TaSiCSn [Pmm2], -0.8% biaxial strain in the (001) plane by PET-OMat-S (machine-learned potential) → cell volume per atom 16.9 Å3/atom
ZnO [F-43m] by PET-OMat-S+D3(BJ) (machine-learned potential) → average κ_L at room temperature 54.15 W/m·K, direction-averaged lattice contribution to the thermal conductivity at room temperature with every element isotopically pure 60.51 W/m·K [experiment: ZnO (wurtzite, P63mc): thermal conductivity 0.54 W/(cm K) (300 K)]
orthorhombic bismuth tellurochloride [Amm2, orthorhombic] by HSE06 → computed direct band gap 0.48 eV [experiment: BiTeCl (polar hexagonal layered, P63mc): band gap 0.7 eV (optical spectroscopy)]
SrIr2B2 [Fddd] by PBE → magnetic moment 0.00 μB per atom
hcp titanium, P = 5 GPa by LDA (remark: without LO-TO splitting) → highest phonon wavenumber at q = 0 (without LO–TO splitting) 238 cm^-1
delafossite CoCuO2 [R-3m, rhombohedral], temperature: 300 by Boltzmann equation in PET-MAD, on a structure that the potential relaxed and DFT didn't → direction-averaged lattice thermal conductivity at room temperature from the phonon BTE with a machine-learning interatomic potential 104.51 W/m·K, lattice thermal conductivity (LTC) along the highest-LTC direction, MLFF-based BTE, 300 K 111.7 W/m·K, MLIP-BTE phonon thermal conductivity at room temperature, minimised over all directions 100.92 W/m·K, MLIP-based Boltzmann-transport lattice thermal conductivity anisotropy (highest/lowest direction) at room temperature 1.11, mean phonon thermal conductivity κ_ph at room temperature for isotopically pure material (Boltzmann transport, machine-learned force field) 107.37 W/m·K, average phonon linewidth-to-frequency ratio at room temperature from the Boltzmann transport equation with a machine-learned interatomic potential 1.6 %
BaZrF6 [Fm-3m] by PBE → cell volume per atom 25.0 Å3/atom [experiment: BaZrF6 (Cmme): volume 15.02 Å³/atom (293 K, diffraction)]
AuSiP [P63mc] by HSE06 → computed E_g 1.35 eV
orthorhombic SnMn2CdS4 [Cmmm, orthorhombic] by r2SCAN → computed direct band gap 0.89 eV
tetragonal AlPd2Li [I4/mmm, tetragonal] by r2SCAN → formation enthalpy -0.81 eV/atom
orthorhombic hafnium oxide [Pca21, orthorhombic] by PBE → lowest ω_opt(Γ) (< 0 if imaginary) 116.4 cm^-1, ε_∞ (isotropic average) 4.992 [experiment: HfO2 (phase not stated): electronic permittivity 4 (refractive index squared)]
HoAlSn [Cmcm] by r2SCAN → cell volume per atom 23.2 Å3/atom